Simulation summary

According to LDA, Co3PdNi (space group Cmcm, no. 63) has a DOS within ~0.4 eV of EF of 1.111 states/eV per atom, a spin polarisation near the Fermi level of -50.20 % and a maximum spin magnetic moment on a single atom of 1.689 μ_B. At the r²SCAN level, TaW2 (space group Fd-3m, no. 227) shows a DOS within ~0.4 eV of EF of 0.818 states/eV per atom. According to r²SCAN, Fe3RhIr2 (space group Cmmm, no. 65) (remark: metallic, and in good metals electrons carry most of the heat) has a ratio of bulk to shear moduli (K/G) of 2.61, a longitudinal elastic wave velocity (vl) of 5.20 km/s, a shear wave velocity of 2.62 km/s, an average sound velocity of 2.93 km/s, a Debye temperature (ΘD) of 369 K and a glass limit of κ_lat of 1.0 W/m-K. At the r²SCAN level, Er3Cu3Sb4 (space group I-43d, no. 220) shows a compression modulus of 86 GPa. At the r²SCAN level, BaAl(BO3)F2 (space group P6_3/m, no. 176) shows a strongest IR peak position of 1288 cm⁻¹, an integrated IR intensity (strongest peak) of 2423 km/mol, an infrared intensity sum of 4779 km/mol and a maximum polar LO phonon wavenumber of 1383 cm⁻¹. At the r2SCAN+U level, NiFeTeO6 (space group P42nm) (at 300 K) shows a median mean free path of heat-carrying phonons of 39 nm, a median vg (heat carriers) of 3.5 km/s and a τ_median of heat-conducting phonons of 9.7 ps. At the HSE level, Li3Ti3Ir3SnSi2 (space group Imm2) (+2.25% biaxial strain in the (100) plane, other dimensions held) shows a minimum optical phonon frequency ω_min at the Γ point (imaginary modes negative) of 99.29 cm⁻¹. At the r²SCAN level, YHf2Zr6Al3 (space group P4mm, no. 99) (partner: MgO(001)) shows a Wad on MgO(001) (r2SCAN) of 1.71 J/m2. At the r²SCAN level, AuTaO4 (space group P2/c) shows a net magnetization of 0.00 μB/atom. At the r2SCAN+rVV10 with HSE06 band edges level, Mg-site Al in Ba2MgAs2 (space group Cmc2_1, no. 36) shows a (+/0) charge transition level above the VBM of 1.44 eV and a (+/0) charge transition level below the CBM of 0.02 eV. According to r²SCAN, Ag9Au2Sn (space group P4/mmm, no. 123) has an Ag–Ag nearest-neighbor distance of 2.89 Å, a closest Ag–Au contact distance of 2.89 Å and a closest Ag–Sn contact distance of 2.95 Å. At the r²SCAN level, LaFe5Al7 (space group Imm2) shows a ΔHf of -0.30 eV atom⁻¹. At the r²SCAN level, SrAl2C2 (space group P-3m1, no. 164) shows a CBM effective mass of 0.38 m_0. At the GGA-PBEsol level, Rb2CaSe2O8 (space group R-3m) (-2.25% biaxial strain in the (0001) plane, other dimensions held) (remark: doubtful) shows a directionally averaged hole effective mass (harmonic mean) of 2.978 m_0. According to r2SCAN+rVV10, TiSn3O8 (space group Immm, no. 71) has a ΔHf of -2.28 eV atom⁻¹. According to r²SCAN, CaPt5Sb2 (space group Immm, no. 71) has a Ca 3d partial density of states at the Fermi level per eV per Ca atom of 0.25, a Pt 5d partial density of states at the Fermi level per eV per Pt atom of 0.68, a Sb 5s partial density of states at the Fermi level per eV per Sb atom of 0.074 and a Sb 5p partial density of states at the Fermi level per eV per Sb atom of 0.64. According to r²SCAN, ScH2Br (space group R-3m) has a r2SCAN gap without SOC of 0.43 eV. According to r²SCAN, Ta3Rh2Pt3 (space group Immm, no. 71) has a real part ε1 of the complex permittivity for 633 nm light of 7.0 and an imaginary permittivity ε″ at 633 nm of 32. According to GGA-PBEsol, a (001) film of CuBiO3 (about 13 Å thick (on the ordered crystal's own axes), with P for the outermost Bi) has a nearest-neighbor distance averaged over all atoms of 1.824 Å, a z_max − z_min of the atomic positions of 11.18 Å and a nearest-neighbor distance between a substituted site and the rest of the film of 1.605 Å. According to GGA-PBEsol, Ruddlesden-Popper Ca3Ti2O7 (+0.75% biaxial strain in the (001) plane) has a calculated Eg of 2.50 eV. When unstrained Ca3Ti2O7 (Cmc21) is measured, the band gap is 3.94 eV (single crystal, 300 K, optical absorption). At the r2SCAN + spin-orbit coupling level, NiPd (space group R-3m, no. 166) shows a spin part of the magnetisation of 0.50 T. According to r2SCAN+rVV10, cubic Xe(110) with a cubic BaF2(110) overlayer, coincidence cell 2 has a work of separation of 0.176 J/m2, a shortest nearest-neighbor distance across the interface of 3.56 Å and a dipole potential step across the interface of -0.167 eV. At the r2SCAN+rVV10 level, C18H14ClNO2 (space group P2_1, no. 4) shows a number of 2p electrons per carbon atom in filled states of 2.7, an occupied C 2p band centre relative to the VBM of -4.70 eV, a number of 1s electrons per hydrogen atom in filled states of 0.7, an occupied H 1s band centre relative to the VBM of -5.57 eV, a number of 2p electrons per oxygen atom in filled states of 4.4 and an occupied O 2p band centre relative to the VBM of -3.79 eV. According to r²SCAN, Ca2Ag3AlSn4 (space group P-4m2, no. 115) has a ΔHf of -0.31 eV atom⁻¹. According to r2SCAN+U, LiCrMo2O8 (space group P-1, no. 2) has a crystal density of 4.03 g/cm^3 and an energy above the convex hull of competing phases of 0 meV per atom. According to r2SCAN+rVV10, C15H10CsNO5 (space group P2_1, no. 4) has an elastic constant C46 of -1.5 GPa. According to GGA-PBEsol, ZrVC (space group I-42d, no. 122) (remark: doubtful: the cell is unstable against strain in DFT) has an elastic stiffness c11 of 400.5 GPa, an elastic stiffness c12 of 76.36 GPa, an elastic stiffness c13 of 118.7 GPa, an elastic stiffness c33 of 356.1 GPa and an elastic stiffness c44 of 97.13 GPa. At the r2SCAN+U level, CoZrSbO6 (space group P4_2nm, no. 102) shows an average frequency weighted by the Co partial VDOS of 228 cm⁻¹, an average frequency weighted by the Zr partial VDOS of 210 cm⁻¹, an average frequency weighted by the Sb partial VDOS of 234 cm⁻¹ and an average frequency weighted by the O partial VDOS of 446 cm⁻¹. At the r²SCAN level, Mg3Hf on HfO2 (remark: a learned potential made the glass) shows a Φm of the separated electrode of 3.450 eV. According to r²SCAN, GeB6 (space group R-3m, no. 166) has an atomic volume of 9.5 A^3/atom. At the HLE17 level, a (110) film of RhPt4 (about 9 Å thick ({210} on the underlying cubic axes), with Pd for the outermost Pt) shows a DOS within ~0.2 eV of EF of 1.847 states/eV per atom. At the r²SCAN level, Ti3Cu2 (space group I4/mmm) shows an electric field gradient Vzz at Cu of -1.05 ×10²¹ V/m², a quadrupole asymmetry parameter for copper of 0.00, a magnitude of the Cu quadrupole coupling constant of 5.57 MHz and a max. NQR freq. (Cu) of 2.78 MHz.